Calculated properties

Task: estimate the r2SCAN result for Ni₄MgPr in F-43m.
Answer: isochoric molar heat capacity at 50 K 36.0 J/(mol K), isochoric molar heat capacity at 100 K 92.4 J/(mol K), isochoric molar heat capacity at 200 K 130.8 J/(mol K), isochoric molar heat capacity at 298 K 141.0 J/(mol K), isochoric molar heat capacity at 600 K 147.6 J/(mol K) and isochoric molar heat capacity at 1000 K 148.8 J/(mol K)

Task: estimate the r2SCAN result for WPtCuO₆ in Pc.
Answer: isochoric molar heat capacity at 50 K 22.5 J/(mol K), isochoric molar heat capacity at 100 K 65.7 J/(mol K), isochoric molar heat capacity at 200 K 129.6 J/(mol K), isochoric molar heat capacity at 298 K 166.5 J/(mol K), isochoric molar heat capacity at 600 K 206.1 J/(mol K) and isochoric molar heat capacity at 1000 K 216.9 J/(mol K)

Task: estimate the r2SCAN result for La4Bi2O9 in P1.
Answer: isochoric molar heat capacity at 50 K 86 J/(mol K), isochoric molar heat capacity at 100 K 176 J/(mol K), isochoric molar heat capacity at 200 K 278 J/(mol K), isochoric molar heat capacity at 298 K 321 J/(mol K), isochoric molar heat capacity at 600 K 358 J/(mol K) and isochoric molar heat capacity at 1000 K 369 J/(mol K)

Task: estimate the r2SCAN result for monoclinic ZrO₂.
Answer: isochoric molar heat capacity at 50 K 5.1 J/(mol K), isochoric molar heat capacity at 100 K 19.2 J/(mol K), isochoric molar heat capacity at 200 K 43.5 J/(mol K), isochoric molar heat capacity at 298 K 56.4 J/(mol K), isochoric molar heat capacity at 600 K 69.3 J/(mol K) and isochoric molar heat capacity at 1000 K 72.6 J/(mol K)
As measured, it has a heat capacity of 13.43 cal/(mol K) (α, monoclinic, single crystal, 298.15 K).

Q: What does r2SCAN+U+rVV10 give for WRb₂Br₆ in C2/m?
A: The isochoric molar heat capacity at 50 K is 133.2 J/(mol K), the isochoric molar heat capacity at 100 K is 186.3 J/(mol K), the isochoric molar heat capacity at 200 K is 213.3 J/(mol K), the isochoric molar heat capacity at 298 K is 218.7 J/(mol K), the isochoric molar heat capacity at 600 K is 223.2 J/(mol K) and the isochoric molar heat capacity at 1000 K is 224.1 J/(mol K).

Task: estimate the r2SCAN+rVV10 result for In₂Mg₃Se₆ in R3.
Answer: isochoric molar heat capacity at 50 K 96 J/(mol K), isochoric molar heat capacity at 100 K 174 J/(mol K), isochoric molar heat capacity at 200 K 238 J/(mol K), isochoric molar heat capacity at 298 K 256 J/(mol K), isochoric molar heat capacity at 600 K 270 J/(mol K) and isochoric molar heat capacity at 1000 K 273 J/(mol K)

Task: estimate the r2SCAN result for W₂ZrO₈ in P2₁3.
Answer: isochoric molar heat capacity at 50 K 51 J/(mol K), isochoric molar heat capacity at 100 K 106 J/(mol K), isochoric molar heat capacity at 200 K 172 J/(mol K), isochoric molar heat capacity at 298 K 205 J/(mol K), isochoric molar heat capacity at 600 K 249 J/(mol K) and isochoric molar heat capacity at 1000 K 264 J/(mol K)
Experiment gives it a heat capacity of 207 J/(mol K) (298.15 K, calorimetry).

Q: What does r2SCAN+rVV10 give for C₁₀H₈CoN₆O₄S₂ in P-1?
A: The isochoric molar heat capacity at 50 K is 78 J/(mol K), the isochoric molar heat capacity at 100 K is 158 J/(mol K), the isochoric molar heat capacity at 200 K is 270 J/(mol K), the isochoric molar heat capacity at 298 K is 356 J/(mol K), the isochoric molar heat capacity at 600 K is 536 J/(mol K) and the isochoric molar heat capacity at 1000 K is 642 J/(mol K).

Task: estimate the r2SCAN result for grossular (Al₂Ca₃Si₃O₁₂).
Answer: isochoric molar heat capacity at 50 K 16 J/(mol K), isochoric molar heat capacity at 100 K 86 J/(mol K), isochoric molar heat capacity at 200 K 236 J/(mol K), isochoric molar heat capacity at 298 K 328 J/(mol K), isochoric molar heat capacity at 600 K 440 J/(mol K) and isochoric molar heat capacity at 1000 K 476 J/(mol K)
Experimentally, it has a heat capacity of 332 J/(mol K) (grossular garnet, 300 K).

Q: What does r2SCAN+U give for Co₂ZnSbO₆ in P1?
A: The isochoric molar heat capacity at 50 K is 24 J/(mol K), the isochoric molar heat capacity at 100 K is 74 J/(mol K), the isochoric molar heat capacity at 200 K is 151 J/(mol K), the isochoric molar heat capacity at 298 K is 192 J/(mol K), the isochoric molar heat capacity at 600 K is 232 J/(mol K) and the isochoric molar heat capacity at 1000 K is 243 J/(mol K).

Q: What does r2SCAN give for Nd4Cu2O7 in C2/m?
A: The isochoric molar heat capacity at 50 K is 64 J/(mol K), the isochoric molar heat capacity at 100 K is 143 J/(mol K), the isochoric molar heat capacity at 200 K is 233 J/(mol K), the isochoric molar heat capacity at 298 K is 273 J/(mol K), the isochoric molar heat capacity at 600 K is 309 J/(mol K) and the isochoric molar heat capacity at 1000 K is 318 J/(mol K).

Q: What does r2SCAN give for PtCa₈N₄ in F-43m?
A: The isochoric molar heat capacity at 50 K is 62 J/(mol K), the isochoric molar heat capacity at 100 K is 153 J/(mol K), the isochoric molar heat capacity at 200 K is 252 J/(mol K), the isochoric molar heat capacity at 298 K is 287 J/(mol K), the isochoric molar heat capacity at 600 K is 315 J/(mol K) and the isochoric molar heat capacity at 1000 K is 321 J/(mol K).